Simulation summary

We ran r²SCAN+U+rVV10 on MoFr2Br6 (Fm-3m) and found that its mean Bader basin volume (Fr) is 40.3 Å³, its mean Bader basin volume (Mo) is 13.7 Å³ and its mean Bader basin volume (Br) is 36.4 Å³.

We ran PBEsol on W2NiLa2Sr2O12 (R-3m) and found that its mean electron effective mass is 2.28 m_e.

When orthorhombic iridium hexafluoride is calculated with r²SCAN+rVV10, the nearest neighbours (Ir–F) is 1.84 Å.

We ran HSE06 on Zn3CdSe4 (P-4m2) (-1.5% biaxial strain in the (110) plane) and found that its calculated band gap is 2.0 eV. In the lab, Zn3CdSe4 (alloy, F-43m) shows a band gap of 2.46 eV (film, 15 K, photoluminescence).

We ran r2SCAN on Na4Pt3O8 (R-3m) and found that its distance to the next valence band is 0.38 eV.

When GaMg3Sr4 (P4/mmm) is calculated with r2SCAN, the width of hyperbolic range is 0.00 eV and the mean interband ε2 from 800 to 2500 nm is 23.

When AlAg8Mg2 (Immm) is calculated with r2SCAN, the absorption of a small sphere in water (400 to 700 nm) is 23 μm²/μm³ and the absorption of a small sphere in water (700 to 1350 nm) is 1.5 μm²/μm³.

When BiGa3In2 (C2/m) is calculated with r2SCAN, the field gradient Vzz (Bi) is 17.2 ×10²¹ V/m², the field gradient's asymmetry (Bi) is 0.11, the quadrupole coupling size (Bi) is 175 MHz and the highest NQR line (Bi) is 29.2 MHz.

We ran PBEsol on InCs2Sb (Amm2) and found that its lowest optical phonon at the zone centre (negative if imaginary) is 36.19 cm⁻¹.

We ran r2SCAN on RhPtZnAl (F-43m) and found that its wavelength (dip in reflectance) is 420 nm and its reflectance (dip in reflectance) is 36 %.

When SnNiLa2O6 (P2_1/c) is calculated with r²SCAN+U, the highest mode slope is 6.7 cm-1/GPa, the highest mode Gruneisen parameter is 1.63, the least Gruneisen parameter of modes from 50 cm-1 is -0.57 and the bulk modulus is 158 GPa.

When Te2PtS6 (C2/m) is calculated with rev-vdW-DF2, the volume is 23 Å³/atom.

We ran HSE06 on CuNaC2 (P4/mmm) and found that its volume is 18 Å³/atom.

When PbZr2Ca2GeO10 (P1) is calculated with r2SCAN, the density is 5.333 g/cm³, the mean distance to the nearest neighbour is 1.988 Å, the lattice constant a is 5.480 Å, the lattice constant b is 6.003 Å, the lattice constant c is 7.545 Å and the mean distance from Ge to its 4 nearest neighbours is 1.773 Å.

We ran r2SCAN on OsZrGe(10-10) surface (P-62m) (outermost layer Zr, subsurface Ge) and found that its tensile surface stress averaged over directions is 4.0 N/m.

We ran r²SCAN, with HSE06's ε∞ on FeZrSbO6 (P312) and found that its static dielectric constant is 24.

We ran r2SCAN on Er4Na5Si4O16F (I-4) (remark: signs depend on the cell's orientation) and found that its electrons' part of the Pockels coefficient (r63) is 0.00 pm/V, its electrons' part of the Pockels coefficient (r41) is 0.00 pm/V and its electrons' part of the Pockels coefficient (r51) is 0.04 pm/V.

We ran HSE06 on chromium at the bismuth position in BiSbTe3 (P2/m) and found that its zero phonon line (hole capture at charge -1) is 0.35 eV, its relaxation energy (hole capture at charge -1) is 0.31 eV, its mean phonon energy (hole capture at charge -1) is 9 meV, its lower bound on the Huang Rhys factor (hole capture at charge -1) is 33.1 and its classical barrier to nonradiative capture (hole capture at charge -1) is 0.00 eV.

We ran RPA@r²SCAN on Zr2VRh3 (Immm) and found that its formation energy is -0.6 eV/atom.

When MgSrBaP2 (Cmc2_1) (at 600 K) is calculated with r²SCAN+rVV10, the frequency below which heat is carried (50%) is 45 cm-1 and the frequency below which heat is carried (90%) is 172 cm-1.

We ran r²SCAN+rVV10 on C17H8Br2F4O2 (P-1) and found that its hole mass (along a) is 2.6 m_e.

When CrInZnS4 (Imma) (at 600 K) is calculated with r2SCAN, the cubic forces at classical thermal displacements percent of harmonic is 25, the four phonon percent of heat carrying phonons scattering is 11 and the tunnelling percent of conductivity is 7.

We ran r2SCAN on Mn2La2O3Se2 (I4/mmm) (at 300 K) and found that its cubic forces at classical thermal displacements percent of harmonic is 16, its four phonon percent of heat carrying phonons scattering is 18 and its tunnelling percent of conductivity is 9.

We ran HSE06 + SOC on electrons as charge carriers in layered perovskite calcium pyroniobate (P2_1) and found that its Seebeck coefficient at 900 K (doping 1e+18 per cm³) is -722 μV/K, its Seebeck coefficient at 900 K (doping 1e+19 per cm³) is -524 μV/K, its Seebeck coefficient at 900 K (doping 1e+20 per cm³) is -328 μV/K and its Seebeck coefficient at 900 K (doping 1e+21 per cm³) is -144 μV/K.

We ran r²SCAN + SOC on p-type transport in Ca2TeO5 (C2/c) and found that its highest power factor over relaxation time (300 K) is 8.4 ×10¹⁰ W/(m K² s), its highest power factor over relaxation time (600 K) is 23 ×10¹⁰ W/(m K² s) and its highest power factor over relaxation time (900 K) is 33 ×10¹⁰ W/(m K² s).

We ran r²SCAN+U on FeGeSbO6 (P-31c) and found that its largest spin moment within a sphere is 4.10 μB, its mean spin splitting in the top 1 eV of filled states is 0.014 eV, its mean spin splitting in the bottom 1 eV of empty states is 0.002 eV and its best other order less best altermagnet is 7.3 meV per magnetic atom.

When WTeO6 (P2_1/c) is calculated with r2SCAN, the energy above hull is 25 meV/atom, the cohesive energy is 5.01 eV/atom, the density is 6.86 g/cm³ and the formation energy with spin-orbit coupling is -1.580 eV/atom.

When SnS3 (P-42_1m) is calculated with r²SCAN+rVV10, the net magnetic moment is 0.0 μB/atom.

When GaPt15Mn4 (P4/mmm) is calculated with r2SCAN, the mean Bader basin volume (Mn) is 9.5 Å³, the mean Bader basin volume (Pt) is 16.7 Å³ and the mean Bader basin volume (Ga) is 10.2 Å³.

We ran DSH on rutile stannic oxide (P4_2/mnm) (-1.2% uniaxial strain along [100]) and found that its calculated smallest direct gap is 4.132 eV. As measured, unstrained SnO2 (P42/mnm) has a band gap of 3.6 eV (bulk).

We ran r2SCAN on In3CuMn2 (P4/mmm) and found that its density is 7.997 g/cm³, its mean distance to the nearest neighbour is 2.874 Å, its lattice constant a is 3.036 Å, its lattice constant c is 11.66 Å and its mean distance from the Cu site to its 12 nearest neighbours is 2.887 Å.

We ran PET-OMat-S (machine-learned potential) on ZnPt4Ba (F-43m) (remark: without LO-TO splitting) and found that its highest zone-center phonon frequency is 193 cm-1.